Computed values

Task: estimate the r2SCAN result for Mg3 N3 Ni4 Si4 (I4/mmm, #139).
Answer: cell volume per atom 12 Å³ per atom

Task: estimate the CHGNet 0.3.0 (machine-learned potential) result for MAX-phase Ti₂AlN.
Answer: cell volume per atom 13 Å³ per atom

Q: What does PBEsol give for Al2 La1 O6 Ti1 (P3̄m1, #164)?
A: The cell volume per atom is 12 Å³ per atom.

Task: estimate the r2SCAN result for C1 Sc2 Si2 W2 (C2/m, #12).
Answer: cell volume per atom 16 Å³ per atom

Q: What does PBEsol give for Mg2 O8 Ru3 (C2/m, #12) (remark: doubtful)?
A: The cell volume per atom is 11 Å³ per atom.

Task: estimate the r²SCAN+U result for Al7 Cu4 O16 Si1 (P2/m, #10).
Answer: cell volume per atom 9 Å³ per atom

Q: What does PBEsol give for Fe1 Sb1 Sc1 (P6₃mc, #186) (non-spin-polarized)?
A: The cell volume per atom is 17 Å³ per atom.

Q: What does r2SCAN give for Ni2 S1 Se1 (I4̄2d, #122)?
A: The cell volume per atom is 17 Å³ per atom.

Q: What does r²SCAN+rVV10 give for Ag2 Au1 K2 (Immm, #71)?
A: The cell volume per atom is 27 Å³ per atom.

Q: What does r2SCAN give for Ga2 Hf1 Mn6 Sn4 (P6/mmm, #191)?
A: The cell volume per atom is 18 Å³ per atom.

Q: What does PBEsol give for Pb2 Pd9 Sn1 (P3̄m1, #164)?
A: The cell volume per atom is 16 Å³ per atom.

Q: What does r2SCAN give for Ta2TiSiC4 (P3m1) (P3m1 order with 20% unlike pairs)?
A: The cell volume per atom is 13 Å³ per atom.

Task: estimate the optPBE-vdW result for Mo1 Ta1 W2 (Imm2, #44).
Answer: cell volume per atom 17 Å³ per atom

Task: estimate the HSE06 result for Al3 As5 Ga4 P2 (Imm2, #44) (pressurized to 3 GPa).
Answer: cell volume per atom 21 Å³ per atom

Task: estimate the PBEsol result for Sr2FeIr4Ge3 (P-4m2) (+1.5% uniaxial strain along [110]).
Answer: cell volume per atom 18 Å³ per atom

Q: What does r²SCAN+rVV10 give for F2 Mg1 O6 S2 (P3̄, #147)?
A: The cell volume per atom is 13 Å³ per atom.

Q: What does r2SCAN give for Ni2 Pt5 V1 (Pbam, #55)?
A: The cell volume per atom is 14 Å³ per atom.

Task: estimate the r2SCAN result for NaAu3O4 (Pm-3n).
Answer: cell volume per atom 13 Å³ per atom

Task: estimate the r2SCAN result for Am3 Ga1 O6 (Cmc2₁, #36).
Answer: cell volume per atom 15 Å³ per atom

Task: estimate the r2SCAN result for C1 Mn1 N2 (R3̄m, #166).
Answer: cell volume per atom 11 Å³ per atom

Q: What does optB88-vdW give for Cd2 Mg1 Se4 Zn1 (Pm, #6) (pressurized to 2 GPa)?
A: The cell volume per atom is 26 Å³ per atom.

In experiments on PuSb (Fm-3m), the volume is 30.15 Å³/atom (diffraction).
Task: estimate the MACE-MPA-0 (machine-learned potential) result for PuSb (P4/mmm).
Answer: cell volume per atom 27 Å³ per atom

Task: estimate the LDA+U result for F1 Gd1 O1 (P4/nmm, #129).
Answer: cell volume per atom 12 Å³ per atom

Task: estimate the r2SCAN result for Al1 Ca1 Ge5 Mn6 (Cm, #8).
Answer: cell volume per atom 16 Å³ per atom